{"formula": "BiRbS2", "sg": "No. 166", "xc": "DFT-PBE", "mean atomic volume [Å³ per atom]": 29.5}
{"formula": "NiSi3P3", "sg": "No. 44", "xc": "DFT (r2SCAN)", "mean atomic volume [Å³ per atom]": 17.6}
{"formula": "rhombohedral Sb", "sg": "No. 166", "case": "under biaxial strain of -1% in the (0001) plane", "experimental value": "unstrained Sb (R-3m): volume 29.99 Å³/atom (78 K, diffraction)", "xc": "DFT-PBEsol", "mean atomic volume [Å³ per atom]": 29.5}
{"formula": "Li3Sb", "sg": "Fm-3m", "experimental value": "volume 17.64 Å³/atom (diffraction)", "xc": "PBEsol+D3", "mean atomic volume [Å³ per atom]": 16.6}
{"formula": "BeZn2MgTe4", "sg": "No. 31", "xc": "r²SCAN+rVV10", "mean atomic volume [Å³ per atom]": 27.8}
{"formula": "GaScBeS4", "sg": "No. 62", "xc": "r²SCANh", "mean atomic volume [Å³ per atom]": 19.4}
{"formula": "RbGeCl3", "sg": "No. 160", "experimental value": "RbGeCl3 (P21/m): volume 30.86 Å³/atom (diffraction)", "xc": "DFT (r2SCAN)", "mean atomic volume [Å³ per atom]": 31.9}
{"formula": "Cd2SSe", "sg": "No. 12", "xc": "PET-OMat-S (machine-learned potential)", "mean atomic volume [Å³ per atom]": 22.4}
{"formula": "Re3Ta2O15", "sg": "No. 166", "xc": "DFT-PBE", "mean atomic volume [Å³ per atom]": 14.1}
{"formula": "Cu5AuTa2Se8", "sg": "P-42m", "xc": "r²SCAN+rVV10", "mean atomic volume [Å³ per atom]": 22.9}
{"formula": "Ag2Cs2Cl", "sg": "No. 123", "xc": "vdW-DF3-opt2", "mean atomic volume [Å³ per atom]": 32.4}
{"formula": "Na4MnFeO6", "sg": "C2", "xc": "r²SCAN+U", "mean atomic volume [Å³ per atom]": 10.5}
{"formula": "NbCsI3", "sg": "No. 194", "xc": "r²SCAN+rVV10", "mean atomic volume [Å³ per atom]": 38.5}
{"formula": "SnGaCsTe4", "sg": "No. 23", "xc": "DFT (r2SCAN)", "mean atomic volume [Å³ per atom]": 44.2}
{"formula": "Ni3Pt2CoSi6", "sg": "No. 99", "case": "under biaxial strain of -0.5% in the (001) plane", "xc": "DFT-PBEsol", "mean atomic volume [Å³ per atom]": 12.3}
{"formula": "AlCu2Pt", "sg": "No. 225", "xc": "DFT (r2SCAN)", "mean atomic volume [Å³ per atom]": 13.1}